KFe(CO)3(CN)3 (R-3, rhombohedral); r2SCAN+rVV10; volume 17.1 Å³/atom; vs expt.: volume = 18.49 Å³/atom (293 K, diffraction)
MgB (R-3m, rhombohedral); r2SCAN+rVV10; volume 12.6 Å³/atom
Heusler Ni2TaGa; r2SCAN; volume 13.0 Å³/atom; vs expt.: volume = 13.05 Å³/atom (diffraction)
ScZrAu (Pnma, orthorhombic); r2SCAN; volume 21.4 Å³/atom
ZnVO3 (Cmcm, orthorhombic); SOGGA; volume 13.8 Å³/atom
TlSb2Se (P-1); r2SCAN; volume 34.2 Å³/atom
Ni3Pt4Cu (P4/mmm, tetragonal); HSE03; volume 13.6 Å³/atom
PtZn5 (P2/m, monoclinic); r2SCAN; volume 14.0 Å³/atom
SrPdF6 (Fm-3m, cubic), +2% biaxial strain in the (001) plane; LDA; volume 19.6 Å³/atom
Fe3B0.25C0.75 (Pnma, orthorhombic), random alloy; r2SCAN; volume 9.7 Å³/atom
MnCd3Se4 (P-42m, tetragonal); PBEsol (remark: doubtful: two programs disagree under PBEsol); volume 27.0 Å³/atom
Ni2AuGa (P4/mmm, tetragonal), -2.4% biaxial strain in the (001) plane; HSE12s; volume 12.6 Å³/atom
C6H4BrNO2Pb (C2/c, monoclinic); r2SCAN+rVV10; volume 12.8 Å³/atom; vs expt.: volume = 13.16 Å³/atom (296 K, diffraction)
MgZn2SnSe4 (I-42m, tetragonal); LDA; volume 25.6 Å³/atom
Ni3Rh4 (Cm, monoclinic); r2SCAN; volume 12.6 Å³/atom
Cu2ZnTiS2Se2 (Fmm2, orthorhombic); PBEsol; volume 19.8 Å³/atom
SrP (Immm, orthorhombic); PBEsol; volume 29.2 Å³/atom; vs expt.: SrP (P-62m): volume = 28.14 Å³/atom (diffraction)
SrAlPt2Sn (I-4m2, tetragonal); LDA; volume 20.8 Å³/atom
ordered In0.875Al0.125Sb (F-43m, cubic); r2SCAN; volume 34.4 Å³/atom
zincblende BeSe (F-43m, cubic), at 20 GPa; AFQMC; volume 14.3 Å³/atom
Zn6O5 (P-1, triclinic); r2SCAN; volume 12.3 Å³/atom
Bi2Si3O9 (P6_3/m, hexagonal), -2.4% uniaxial strain along [1-100]; PET-OMAD-S (machine-learned potential); volume 13.6 Å³/atom
MgBe3S4 (I-42m); r2SCAN; volume 16.3 Å³/atom
LaYIr4 (F-43m, cubic); r2SCAN; volume 18.5 Å³/atom
Na2PbCdCl6 (R3, rhombohedral); PBEsol; volume 26.2 Å³/atom
Ca6SnSiO2 (Pmma, orthorhombic); HSE06; volume 21.7 Å³/atom
WO2F2 (Cmcm, orthorhombic); r2SCAN+rVV10; volume 12.3 Å³/atom
beta-SeO2; r2SCAN+rVV10; volume 13.9 Å³/atom; vs expt.: SeO2 (P42/mbc): volume = 14.58 Å³/atom (139 K, diffraction)
MgB4 (Pnma, orthorhombic); r2SCAN0; volume 8.8 Å³/atom; vs expt.: volume = 9.04 Å³/atom (diffraction)
Mg2AuGe (P4/mmm, tetragonal); r2SCAN; volume 18.3 Å³/atom
CuSn4 (Ccce, orthorhombic), -1% uniaxial strain along [010]; HISS; volume 23.6 Å³/atom
DyYF6 (P321); HSE06; volume 11.5 Å³/atom